Calculated properties

Formula, Space group, System, measured, Functional, Remark, Result
Cl3 Cs1 Zn1, R3m, -, -, r²SCAN, -, total magnetic moment per atom 0.00 μ_B/atom
rocksalt-derived Mg₂NbN₃, C2/m, -, -, PBE, -, E_f -0.99 eV atom⁻¹
CuNi4O5, I4/m, -, -, r2SCAN+U, -, ρ 6.77 g/cc
ordered InTe₀.₅Se₀.₂₅S₀.₂₅, P3m1, "point defect Br_Se, 1/4 substitution", -, PBE+D3(BJ), -, lattice constant a 4.158 Å; unit-cell edge length c 16.73 Å; average distance from the impurity site to the 3 nearest atoms 2.865 Å; relative change in mean atomic volume 0.816 %
Cu1 Nb1 Se2, P6₃mc, -, -, r2SCAN+rVV10, -, ρ 7.01 g/cc; E_hull (compound itself excluded from the hull) 59 meV per atom; cohesion energy 4.79 eV atom⁻¹; Fermi-level density of states 0.03 per eV per atom
As3 Na1, R3̄m, -, -, WC, -, lowest zone-center optical phonon frequency (negative if imaginary) -87.21 cm-1
C1 Mo1 N1 Ta1, P3m1, -, -, optB86b-vdW, doubtful: it includes the strain energy of another functional's geometry, E_f -0.56 eV atom⁻¹
α-ZrI₂, -, -, -, r2SCAN+rVV10, -, ρ 5.94 g/cc; E_hull (compound itself excluded from the hull) -58 meV per atom; cohesion energy 4.01 eV atom⁻¹
cristobalite-type BPO4, I-4, +1.6% biaxial strain in the (001) plane, -, PBEsol+D3(BJ), doubtful, mh* (harmonic average over directions) 2.414 m_e
Al1 Ga1 N1 P1, R3m, -, -, PET-MAD-S 1.6 (machine-learned potential), -, mean atomic volume 15.5 Å³/atom
H13 Li3 Na2 Si2, P1̄, -, -, r²SCAN, -, total magnetic moment per atom 0.00 μ_B/atom
Cu1 Rh1 Ti2, P4/mmm, -, -, PBEsol, -, bulk modulus B 176 GPa
N4 Re1 Si2, R3m, -, -, r²SCAN, the magnetic order is undecided, largest site-resolved magnetic moment 0.47 μB; saturation magnetization 0.00 T; Fermi-level spin polarization magnitude 0.0 %; energy of the lowest non-ferromagnetic order relative to the ferromagnetic state -3 meV per magnetic atom
Fe1 K1 Mo1 O5, Ima2, -, -, r2SCAN+U, -, ρ 3.43 g/cc; E_hull (compound itself excluded from the hull) 135 meV per atom
Cs1 P2, P2₁/m, -, -, r²SCAN, -, mean atomic volume 37.6 Å³/atom
Al1 F6 Li1 Rb2, Fm3̄m, -, -, r²SCAN, -, electronic contribution to the dielectric constant 2.11; wavenumber of the lowest optical phonon at the Γ point 117 cm-1; highest optical phonon frequency for q → 0 including the nonanalytic term 618 cm-1; mean infrared-active phonon frequency 158 cm-1
Lu1 Ni1, Pnma, -, -, r²SCAN, -, solar absorptivity of a planar surface 39 %; −ε1/ε2 at 633 nm 0.22; reflectance R at λ = 633 nm 59 %; daylight transmittance at a film thickness of 10 nm 24 %; ΔR between polarizations at 633 nm 4 points; ⟨ε2^inter⟩ (λ = 800–2500 nm) 40.5
MoTe2, -, "sheet, two layers, turned 180°, Te over a hollow", -, rev-vdW-DF2, -, interlayer binding energy Eb of the two sheets 0.299 J m-2
Pb5 Po3 Se2, R3̄m, -, -, r2SCAN+rVV10, -, calculated electronic band gap 0.54 eV
Sr2ICl3, Pn-3m, -, -, r2SCAN+rVV10, -, mean atomic volume 32.0 Å³/atom
Co3Rh, P63/mmc, -, -, r²SCAN, -, largest site-resolved magnetic moment 2.03 μB; saturation magnetization 1.61 T; Fermi-level spin polarization magnitude 63 %; energy of the lowest non-ferromagnetic order relative to the ferromagnetic state 117 meV per magnetic atom
Cu1 Sb3 Zr5, P6₃/mcm, -, -, "PBEsol, quasi-harmonic to first order", -, "average linear thermal expansion coefficient from 300 to 1000 K calculated with PBEsol 9.6 ×10⁻⁶ K⁻¹; PBEsol coefficient of linear thermal expansion (CLTE) at 300 K, averaged over the three axes 9.2 ×10⁻⁶ K⁻¹; Grüneisen γ (PBEsol, 300 K) 1.76; PBEsol temperature derivative of pressure at constant volume at 300 K 3.50 MPa/K"
TiO₂-II, -, (010) in-plane biaxial strain of -1.5%, "TiO2 (Pbcn): optical gap 3.18 eV (nanostructure, roughly, taken as an indirect gap, at an unstated temperature, by EELS and diffuse reflectance, on a nanocrystalline powder)", GFN1-xTB (tight binding), -, calculated electronic band gap 2.08 eV
Bi1 Cd2 Ho1 O6, R3, "gap: HSE06, wavelength: 589, thickness: 500", -, "PBE with independent particles and HSE06's gap, at long wavelengths", -, independent-particle refractive index in the long-wavelength limit 2.16; zero-frequency birefringence at the independent-particle level 0.047